Simulation summary

With r2SCAN, we obtain for CaBi₂O₆ (P3̄1m) a mean atomic volume of 15 Å3/atom.

Calculations on In₃Ga₄P₆As (R3m) with PET-OMAD-S (machine-learned potential) yield a mean atomic volume of 23 Å3/atom.

With r²SCAN+rVV10, we obtain for C₁₄H₂₈MnN₆O₄S₂ (P1̄) a mean atomic volume of 9 Å3/atom.

Calculations on Zn₄BiSe₂Cl (I4/mmm) with SCAN+rVV10 yield a mean atomic volume of 20 Å3/atom.

With SevenNet-0 (machine-learned potential), we obtain for Hf₂InP (P6₃/mmc) a mean atomic volume of 21 Å3/atom.

Experimentally, GaNbO4 (C2) has a volume of 12.59 Å³/atom (diffraction). With WC, we obtain for gallium orthoniobate (I4̄) a mean atomic volume of 24 Å3/atom.

Calculations on Mo3O5 (Pmmm) with r²SCAN+U yield a mean atomic volume of 12 Å3/atom.

With rev-vdW-DF2, we obtain for BaCa₃O₄ (Cmmm) a mean atomic volume of 16 Å3/atom.

Calculations on Sn₂Ge₄TeS₅ (Pm) with PBEsol yield a mean atomic volume of 23 Å3/atom.

Calculations on ThS3 (Cmcm) with r²SCAN+rVV10 yield a mean atomic volume of 26 Å3/atom.

With r2SCAN, we obtain for LiThPdGe2 (I-4m2) a mean atomic volume of 19 Å3/atom.

Calculations on magnesium carbodiimide (R3̄m) with PBEsol yield a mean atomic volume of 11 Å3/atom.

Calculations on Ga₂Ti₄O₉ (C2/c) with r2SCAN yield a mean atomic volume of 13 Å3/atom.

Calculations on ScZr₂Pd (I4/mmm) with r2SCAN yield a mean atomic volume of 21 Å3/atom.

Calculations on Cd₂RuZn₃ (R3̄m) with r2SCAN yield a mean atomic volume of 16 Å3/atom.

With r2SCAN, we obtain for aluminum orthovanadate (C2/m) a mean atomic volume of 11 Å3/atom.

With r2SCAN, we obtain for Ba₂PtCoSb₂ (P6̄m2) (remark: doubtful) a mean atomic volume of 30 Å3/atom.

Calculations on CdPb₄Se₅ (I4/mmm) with GFN1-xTB (tight binding) yield a mean atomic volume of 26 Å3/atom.

As measured, Ca2CuZn2P3 (P63/mmc) has a volume of 19.04 Å³/atom (diffraction). Calculations on Ca2CuZn2P3 (P63/mmc) with r²SCANh yield a mean atomic volume of 19 Å3/atom.

Calculations on BaMgO₂ (P4/nmm) with MACE-MPA-0 (machine-learned potential) yield a mean atomic volume of 16 Å3/atom.

With r2SCAN, we obtain for Yb₂CuOsO₆ (C2/m) a mean atomic volume of 12 Å3/atom.

Calculations on magnesium rubidium phosphate (Pnma) with r2SCAN yield a mean atomic volume of 16 Å3/atom.

With r2SCAN, we obtain for NaCuTiSe₃ (P2₁/m) a mean atomic volume of 21 Å3/atom.

With r2SCAN, we obtain for KLaAg₆Sc₃NbO₁₂ (P312) a mean atomic volume of 15 Å3/atom.